DFT results

crystal, symmetry, case, theory, remark, result, measured
TaGe, P213, -, DFT-r2SCAN, "metallic, and in good metals electrons carry most of the heat", electronic contribution to the thermal conductivity at room temperature (Wiedemann–Franz law) 36 W/m·K; bulk modulus divided by modulus of rigidity 1.90; longitudinal sound velocity 5.03 km/s; shear-wave speed c_s 2.80 km/s; Debye-averaged speed of sound 3.11 km/s; Debye temperature (Θ_D) 363 K; κ_min 0.91 W/m·K, -
TiSe2Cl2, P-1, -, rVV10, -, calculated energy band gap 0.67 eV, -
Mn3Fe2V(PO4)6, P1, -, r2SCAN+U shifted to the HSE06 gap, -, "calculated excess of the optical onset over the energy gap 1.14 eV; E_onset (direct absorption, α = 10/μm) 2.61 eV; direct optical absorption coefficient α at λ = 589 nm 0.00 per μm; ideal solar cell efficiency for a 0.5 μm thick absorber with direct absorption only 6.6 %", -
GaIn2MnO6, P1, -, r2SCAN+U and HSE06, signs depend on the cell's orientation, "piezoelectric polarisation per unit strain, e31 -0.70 C/m2; piezoelectric polarisation per unit strain, e32 -0.44 C/m2; piezoelectric polarisation per unit strain, e33 -1.75 C/m2; piezoelectric polarisation per unit strain, e34 -0.55 C/m2; piezoelectric polarisation per unit strain, e35 -0.07 C/m2; piezoelectric polarisation per unit strain, e36 -0.06 C/m2", -
Sn2AuBa, Cmcm, -, DFT-r2SCAN, -, mean Ba Bader volume 29.2 Å³; mean Au Bader volume 27.5 Å³; mean Sn Bader volume 29.8 Å³, -
monolayer MoSe2 on a Pt(100) electrode, -, -, r2SCAN+rVV10, -, unrelaxed interfacial cleavage energy 1.47 J/m2; interface distance d 2.38 angstrom; contact work function 5.79 eV; ΔE_vac on adding the sheet -1.05 eV, -
szomolnokite (FeSO4·H2O), -, -, r2SCAN+U, -, C44 24.3 GPa; C55 32.9 GPa; C66 27.9 GPa; C15 -24.9 GPa; C25 -5.0 GPa; C35 -3.0 GPa, -
Rb2GaAlSe4, Fddd, -, r2SCAN+rVV10, -, electron density-of-states effective mass 1.3 m0; effective DOS N_c (T = 300 K) 3.8e+19 cm^-3; splitting between the lowest and second-lowest conduction bands 0.10 eV; effective mass of holes 1.5 m0; m_dh* 1.7 m0; effective density of states for holes at room temperature 5.7e+19 cm^-3, -
ZnSr2SbAs, Cmc2_1, -, r2SCAN+rVV10, -, shear modulus 28.3 GPa; Young modulus 68.8 GPa; Poisson ratio 0.21; volumetric mass density 4.90 g/cm3; bulk modulus (K) 38.9 GPa; universal anisotropy 0.27, -
W3MoS4Te4, Cm, -, optB88-vdW, doubtful, effective mass of electrons 1.70 m0, -
Heusler InPd2Gd(110), -, 4.8 Å thick layer, HISS, doubtful: it includes the strain energy of another functional's geometry, surface energy 0.88 J/m2, -
Ru2SmGe2(001), I4/mmm, a half layer of Sm termination above Ge, DFT-r2SCAN, -, work function 2.53 eV, -
Mo2TiTa, C2/m, same cell size and shape as TaWMo2, DFT-r2SCAN, -, calculated energy band gap 0.00 eV, -
CaPt3O6, Cmmm, -, HSE06 + SOC, -, "undoped a-axis Seebeck coefficient at 600 K -984 μV K⁻¹; undoped a-axis Seebeck coefficient at 900 K -718 μV K⁻¹; intrinsic b-axis thermopower at 600 K -1009 μV K⁻¹; intrinsic b-axis thermopower at 900 K -744 μV K⁻¹; S_c (undoped, 600 K) 833 μV K⁻¹; S_c (undoped, 900 K) 551 μV K⁻¹", -
Ho6Ni2Sn, Immm, -, DFT-r2SCAN, -, minimum Ni–Ni interatomic distance 2.51 angstrom; nearest-neighbour bond length d(Ho–Ni) 2.68 angstrom; nearest-neighbour bond length d(Ho–Sn) 3.04 angstrom, -
SrLaAgSSe2, Cmcm, -, PET-OMAD-S (machine-learned potential), -, average volume per atom 25.3 A^3/atom, -
Sn6Pt2Pd, P-3m1, -, DFT-r2SCAN, -, total DOS at the Fermi energy calculated with SOC 0.30 per eV per atom, -
ZnCo2Hf, P4/mmm, -, DFT-r2SCAN, "The state that began with all its spins parallel has lost its moments, and lies 14 meV per spin above this order in r2SCAN, which is far less than parallel spins do in the model. So its spins don't follow the model, and none of these values can be relied on", average cobalt spin moment with its induced spin polarisation included 0.60 Bohr magnetons, -
ordered MgSn0.5Ge0.5N2, Pmn2_1, Ge-site vacancy, r2SCAN with HSE06 band edges, -, ε(3+/4+) − E_v 0.08 eV; E_c − ε(3+/4+) 2.65 eV; ε(2+/3+) − E_v 0.37 eV; E_c − ε(2+/3+) 2.36 eV; ε(+/2+) − E_v 1.42 eV; E_c − ε(+/2+) 1.31 eV, -
SiS2, Pna2_1, -, HSE06+BSE, -, binding energy E_bind of the lowest momentum-direct exciton 0.589 eV; lowest bright exciton energy 3.845 eV; refractive index at λ = 589 nm from the Bethe–Salpeter equation 2.465, -
amorphous In41Si24Sn23Mg12 oxide, -, -, r2SCAN+rVV10, a learned potential made the glass; this method failed its lab check; its conductivities tend to be low, harmonic (Allen-Feldman) thermal conductivity at 100 K 0.380 W/m·K; harmonic (Allen-Feldman) thermal conductivity at 150 K 0.503 W/m·K; harmonic (Allen-Feldman) thermal conductivity at 200 K 0.586 W/m·K; harmonic (Allen-Feldman) thermal conductivity at 250 K 0.643 W/m·K; harmonic (Allen-Feldman) thermal conductivity at 400 K 0.732 W/m·K; harmonic (Allen-Feldman) thermal conductivity at 500 K 0.760 W/m·K, -
Co2PtNi4, Imm2, -, DFT-r2SCAN, -, average volume per atom 11.4 A^3/atom, -
TeSe3O8, C2, -, DFT-PBEsol, -, volumetric mass density 4.862 g/cm3; average nearest-neighbour interatomic distance 1.752 angstrom; a-axis lattice constant 6.985 angstrom; b-axis lattice constant 6.826 angstrom; unit-cell edge length c 7.059 angstrom; cell angle beta (conventional cell) 91.80 degrees, -
ordered Cd0.5Hg0.5S0.625Te0.375, Pm, "Sb substitutional on Te (site 1 of 3), 1/6 substitution", DFT-r2SCAN, -, a-axis lattice constant 7.476 angstrom; b-axis lattice constant 4.319 angstrom; unit-cell edge length c 14.59 angstrom; ⟨d⟩ from the doped site to its 4 NNs 2.740 angstrom; atomic volume change ΔΩ/Ω_0 -0.459 %, -
AgGa0.233In0.767O2, R-3m, random mixed crystal, DFT-r2SCAN, -, heat of mixing 14.4 meV/atom; alloy interaction parameter 0.323 eV per shared site; volumetric mass density 7.21 g/cm3; excess volume relative to Vegard's law -0.1 %, -
NbHfN2, P-6m2, "P substitutional on N (next to 3 Hf and 3 Nb), 1/24 substitution", DFT-r2SCAN, -, average DOS within approximately ±0.4 eV of the Fermi level 0.282 states/eV per atom, -
VAlKCl6, P-31c, -, DFT-HSE06, -, largest magnitude of the magnetisation integrated over one V-centred atomic sphere 2.49 Bohr magnetons, -
Zn0.629Pb0.371Se, F-43m, random alloy, DFT-r2SCAN, "The cell didn't keep the structure that is given, since its atoms moved up to 1.5 Å from their sites and it was strained by 8%, so its values are those of a distorted form", avg. interatomic distance for bonded Zn–Se pairs 2.49 angstrom; avg. interatomic distance for bonded Pb–Se pairs 2.98 angstrom, -
RhVO4, P-1, -, DFT-r2SCAN, -, volumetric mass density 6.07 g/cm3; atomisation energy per atom 5.40 eV atom⁻¹; total DOS at the Fermi energy 0.024 per eV per atom, -
GaN, P-6m2, -, rev-vdW-DF2, -, average volume per atom 13.6 A^3/atom, GaN (P63mc): volume 11.52 Å³/atom (diffraction)
MoN2F5, Immm, -, r2SCAN+U+rVV10, -, average volume per atom 16.0 A^3/atom, -
IrAgK2Cl6, P-3m1, -, DFT-r2SCAN, -, lowest zone-center optical phonon frequency (negative if imaginary) -27.42 cm^-1, -